Computed values

Calculations on Ra2InRuO6 (space group Fm-3m) with r²SCAN yield an O 2p PDOS per atom integrated over occupied states of 5.1 and a normalized first moment of the occupied O 2p projected density of states about the VBM of -2.44 eV.
Calculations on Sr2AgBiS4 (space group No. 10) with r²SCAN+rVV10 yield an energy separation ΔE to the next valence band of 0.19 eV.
With GGA-PBEsol, we obtain for Pd2Au (space group No. 139) a ρ(300 K) of 7 μΩ-cm.
With r²SCAN, we obtain for Ru6Al (space group No. 148) (fixed Cu6Al cell) a mean NN distance of 2.405 angstrom and an average nearest-neighbor distance at the 14-coordinate Ru site of 2.677 angstrom.
Calculations on Ag3VTe4 (space group P-43m) with HISS yield a frequency of the lowest Γ-point optical mode (negative values denote imaginary frequencies) of 34.30 cm-1.
Calculations on Rb2K2HgP2 (space group No. 166) with r²SCAN+rVV10 yield a modulus of the potassium nuclear quadrupole coupling e²Qq/h of 4.60 MHz, a position of the highest-frequency peak in the potassium NQR spectrum of 2.30 MHz, an EFG tensor eigenvalue Vzz for P of 5.45 ×10²¹ V/m² and a P-site field-gradient asymmetry parameter of 0.00.
With r²SCAN+rVV10, we obtain for Ag2NpBr5 (space group No. 1) an abs(m_spin) on Np (SOC) of 3.61 Bohr magnetons and a total spin magnetic moment with spin-orbit coupling of 3.88 μB per formula unit.
Calculations on zabuyelite (Li2CO3) with MS2 yield a calculated VBM–CBM gap of 5.7 eV. In experiments on it, the optical gap is 7.5 eV (roughly, between 7.1 and 7.6 eV by the onset's assumed shape, at 295 K, by reflection electron energy loss spectroscopy).
With r²SCAN, we obtain for InSnAs (space group I4mm) an average volume per atom of 25 Å³ per atom.
Calculations on the point defect Br_{Cl} in Cu2Te2O5Cl2 (space group No. 81) (1/8 substitution) with HSE (remark: not the ground state) yield an energy of substitution of 0.3 eV.
With r²SCAN shifted to the HSE06 gap + SOC, we obtain for NaCaBiF6 (space group No. 143) a static index of refraction (electronic only) of 1.67, a high-frequency dielectric constant of 2.77, a refractive index at 589 nm of 1.69, a static electronic birefringence of 0.007, an optical birefringence at 589 nm of 0.006 and a V-number of 41.
With r²SCAN, we obtain for RhB (space group P63/mmc) (remark: metallic, and in good metals electrons carry most of the heat) a carrier thermal conductivity at room temperature according to the Wiedemann–Franz law of 99 W/(m K), a bulk-to-shear modulus ratio of 2.59, a longitudinal acoustic velocity of 6.91 km/s, a transverse sound velocity of 3.49 km/s, a mean sound speed of 3.91 km/s, a Debye temperature of 539 K and a minimum lattice thermal conductivity of 1.7 W/(m K).
With r²SCAN, we obtain for La2InSn (space group No. 38) a 5d-projected local density of states at the Fermi level per eV per lanthanum atom of 0.76, a 4f-projected local density of states at the Fermi level per eV per lanthanum atom of 0.049, a 5s-projected local density of states at the Fermi level per eV per indium atom of 0.012, a 5p-projected local density of states at the Fermi level per eV per indium atom of 0.22, a 5s-projected local density of states at the Fermi level per eV per tin atom of 0.010 and a 5p-projected local density of states at the Fermi level per eV per tin atom of 0.12.
With r²SCAN, we obtain for BaLa2PtO5 (space group No. 127) a modulus of the lanthanum nuclear quadrupole coupling e²Qq/h of 42.3 MHz and a position of the highest-frequency peak in the lanthanum NQR spectrum of 8.99 MHz.
With r²SCAN, we obtain for CuBSe2 (space group No. 12) (absolute temperature 300 K) a median speed of the phonons responsible for heat conduction along the hardest heat-flow direction of 1.2 km/s.
With r²SCAN, we obtain for the (110) surface of Sc5CP2 (space group Pbam) (ending in Sc over ScP) a vacuum work function of 3.1 eV.
With r²SCAN+rVV10 shifted to the HSE06 gap, we obtain for C8H6Br2O2 (space group P21/c) a refractive index (589 nm, nearly ⊥ bc plane) of 1.73, a real part of the refractive index for E ∥ b at 589 nm of 1.94 and a refractive index at 3° from [001] at a wavelength of 589 nm of 1.98.
Calculations on XeNO3F (space group No. 14) with r²SCAN+rVV10 yield a nearest-neighbour N–O distance of 1.21 angstrom and a nearest-neighbour Xe–F distance of 2.02 angstrom.
With r²SCAN+rVV10, we obtain for C5H8N2O (space group P-1) a hull distance of 154 meV/atom, a cohesion energy of 4.59 eV per atom and a theoretical density of 1.36 g/cm^3.
With r²SCAN+rVV10, we obtain for La6RuSb2 (space group P-62m) an average partial charge on lanthanum by Bader partitioning of 0.93 e, an average partial charge on ruthenium by Bader partitioning of -2.02 e and an average partial charge on antimony by Bader partitioning of -1.78 e.
With HSE, we obtain for the point defect F_{O} in BaCa2MgSi2O8 (space group No. 147) (Wyckoff position 2d (1/3, 2/3, 0.01)) a transition level (+/-) above Ev of 5.45 eV and a transition level (+/-) below Ec of 1.48 eV.
Calculations on the point defect In_{As} in zinc-blende InAs (space group No. 216) (defect formation energy minimized over growth conditions) with r²SCAN+rVV10 with HSE06 band edges yield a formation energy ΔEf with the Fermi level at the center of the bandgap of 1.67 eV.
With r²SCAN, we obtain for Gd2W2O9 (space group No. 63) an electron effective mass of 1.40 m_0.
Calculations on BaSeS2 (space group P-421m) with r²SCAN yield a powder SHG coefficient of 1.42 pm/V, a max. d_SHG (all polarizations parallel) of 1.94 pm/V and a Miller's delta of 0.010 pm/V.